La5Ga4 (C2/m) by r²SCAN → lattice constant a 11.29 Å, lattice constant b 4.746 Å, lattice constant c 10.74 Å, density 6.279 g/cm³, mean distance to the nearest neighbour 2.950 Å, β of the conventional cell 116.5 °
Tl6SeI4 (P4/mnc) by revPBE (remark: it relaxed far from the starting structure) → lattice constant a 10.179 Å, lattice constant c 10.336 Å [lab value: a = 9.18, c = 9.68 Å]
chalcopyrite CdSnAs2 by revPBE+D3 → lattice constant a 6.109 Å, lattice constant c 11.933 Å [lab value: a = 6.094, c = 11.918 Å (chalcopyrite, x-ray diffraction)]
HgIn2S4 thiospinel by r2SCAN+rVV10 → lattice constant a 10.894 Å [lab value: a = 10.812 Å (spinel)]
CsVO3 (Pbcm) by r²SCAN → lattice constant a 5.480 Å, lattice constant b 12.338 Å, lattice constant c 5.795 Å [lab value: a = 5.393, b = 12.249, c = 5.786 Å (diffraction, on the paper's own axes)]
Pd6AuZn2, (010) film, about 11 Å thick ({001} on the underlying tetragonal axes) by PBEsol → lattice constant a 3.981 Å, lattice constant b 12.00 Å, mean distance to the nearest neighbour 2.641 Å, height between the outermost atoms 9.128 Å
2H-SnS2 (P-3m1), Li substituting for Sn, 16.7% Li by r2SCAN+rVV10 → lattice constant a 3.678 Å, lattice constant c 5.674 Å, mean distance from the doped site to its 6 nearest neighbours 2.531 Å, change in volume per atom -3.998 %
Be4Zn2Se5Te (P3m1), biaxial ε∥ = -0.5%, (0001) plane by HSE06 → lattice constant a 3.797 Å, lattice constant c 18.97 Å, density 4.832 g/cm³, mean distance to the nearest neighbour 2.283 Å, shortest distance from Te to its first shell of neighbours 2.373 Å, longest distance from Te to its first shell of neighbours 2.625 Å
cesium copper sulfide CsCuS6 (P-1) by r2SCAN+D3 → lattice constant a 7.120 Å, lattice constant b 10.649 Å, lattice constant c 11.135 Å, cell angle α 74.37 degrees, cell angle β 85.75 degrees, cell angle γ 78.34 degrees
V3Ir5 (Amm2) by r²SCAN → lattice constant a 4.331 Å, lattice constant b 5.433 Å, lattice constant c 9.328 Å, density 16.86 g/cm³, mean distance to the nearest neighbour 2.640 Å
Sc6As4TeS (C2/m), -2% strain applied along the [001] axis by r²SCAN → lattice constant a 6.771 Å, lattice constant b 11.74 Å, lattice constant c 6.592 Å, density 4.893 g/cm³, mean distance to the nearest neighbour 2.665 Å, shortest distance from As to its first shell of neighbours 2.659 Å
YbHgSn intermetallic (P63mc), biaxial ε∥ = -1%, (0001) plane by r²SCAN → lattice constant a 4.775 Å, lattice constant c 7.728 Å, density 10.71 g/cm³, mean distance to the nearest neighbour 2.942 Å, shortest distance from Sn to its first shell of neighbours 2.862 Å, longest distance from Sn to its first shell of neighbours 3.522 Å